Simulation summary

crystal  space group  system  functional  remark  result  lab value
Fm-3m Rh(111) on I4/mcm CsN3(110)  -  -  r2SCAN+rVV10  -  minimum interfacial distance 3.51 Å; interfacial dipole 1.76 eV  -
Pnma Sr2Sn(001) on P4bm Ba2TiSi2O8(100)  -  -  r2SCAN+rVV10  -  interface separation energy 1.74 J/m2; minimum interfacial distance 2.30 Å; interfacial dipole -0.06 eV  -
monoclinic Np2Y3O10  C2/m  -  DFT (r2SCAN)  -  magnitude of ms(Np) with SOC 1.36 μB; total spin moment (SOC included) 2.79 μB per formula unit  -
P-3m1 Tm2O2S(0001) on top of P42/mnm SnO2(100)  -  -  r2SCAN+rVV10 with HSE06 band edges  4f levels left out  valence-band edge of the film above that of the substrate 1.29 eV; conduction-band edge of the film above that of the substrate 2.57 eV  -
orthorhombic RuSeS  Fdd2  -  r2SCAN shifted to the HSE06 gap  -  static index of refraction (electronic only) 3.74; high-frequency dielectric constant ε∞ 14.0; n(589 nm) 4.70; optical anisotropy Δn in the long-wavelength limit 0.297; birefringence at a wavelength of 589 nm 0.808; absorption threshold for vertical transitions at α = 1 μm⁻¹ 2.06 eV  -
C14H14CdN4S2  P21/c  -  r2SCAN+rVV10 shifted to the HSE06 gap  -  principal refractive index at 589 nm (axis inclined 7° to c) 1.68; index of refraction for b-polarized light (589 nm) 1.74; refractive index nearly perpendicular to (100) at a wavelength of 589 nm 2.05  -
NbNi12Sb3  P4/mmm  -  DFT (r2SCAN)  -  volume 12 A^3/atom  -
tetragonal ZnPdBaSb2  P4/nmm  -  hybrid DFT (HSE06)  -  computed SOC-corrected band gap 0.00 eV  -
triclinic Fe2MgLaO6  P1  -  hybrid DFT (HSE06)  -  computed Eg 0.7 eV  -
trigonal ordered Cd0.125Hg0.375Zn0.5Te  P3m1  -  DFT (r2SCAN)  -  lowest optical phonon frequency at Γ (imaginary shown as negative) 14.15 1/cm  -
Sr3Au2Zn2Sb4  P-3m1  -  r2SCAN+rVV10  -  volume 28 A^3/atom  -
triclinic V3Se4  P-1  uniaxial [100] strain of +0.75%  DFT (PBEsol)  -  volume 17 A^3/atom  unstrained V3Se4 (C2/m): volume 18.24 Å³/atom (diffraction)
orthorhombic SbF3  Ama2  (010) facet  r2SCAN+rVV10  -  surface energy σ 0.3 J/m2  -
trigonal MoZnF6  P-31c  -  r2SCAN+U  -  mean Bader charge on zinc atoms 1.57 e; mean Bader charge on molybdenum atoms 2.66 e; mean Bader charge on fluorine atoms -0.71 e  -
monoclinic Al3Cd2Be12Au16Cu2Ir10  Cm  -  DFT (r2SCAN)  -  volume 14 A^3/atom  -
rhombohedral AlGa2Pt4Ca  R-3m  -  DFT (r2SCAN)  -  (ρλ)_max (worst transport axis) 20.0 ×10⁻¹⁶ Ω m²  -
hexagonal CuLa3SiSe7  P63  -  r2SCAN+rVV10 and r2SCAN  -  mean LO phonon frequency ωLO 23 meV  -
rhombohedral InHf2N  R-3m  uniaxial [11-20] strain of +1%  DFT (PBEsol)  -  near-Fermi-level density of states (DOS, window half-width ≈ 0.2 eV) 0.384 states/eV per atom; E(ε) − E(0) 1.217 meV atom⁻¹; uniaxial stress σ (positive in tension) 2.202 GPa  -
P4/nmm PrOBr(001) on top of Ia-3 Lu2O3(110)  -  -  r2SCAN+rVV10 with HSE06 band edges  4f levels left out  valence-band edge of the film above that of the substrate -1.51 eV; conduction-band edge of the film above that of the substrate -1.85 eV  -
tetragonal ordered Zr0.5Ti0.5Rh2Zn  P4/mmm  -  DFT (r2SCAN)  -  heat of formation -0.8 eV/atom  -
tetragonal NH4TlCl4  I41/a  -  r2SCAN+rVV10 shifted to the HSE06 gap  -  no(589 nm) 1.84; real part of the refractive index for E ∥ c at 589 nm 1.82  -
rhombohedral SnCu2Cl6  R3  biaxial ε∥ = -3%, (0001) plane  r2SCAN+D3(BJ)-ATM+SOC  -  E(ε) − E(0) 9.456 meV atom⁻¹; average in-plane stress (tensile positive) -2.368 GPa  -
monoclinic VKRbSeS2  C2/m  -  r2SCAN+rVV10  -  heat of formation -1.3 eV/atom  -
NiRuZnSn  F-43m  -  DFT (r2SCAN)  -  lightness in the CIE L*a*b* color space 73; CIELAB a* (+ red, − green) 5; b* coordinate in CIELAB colour space 2; colour coordinate C* (CIELAB) 6  -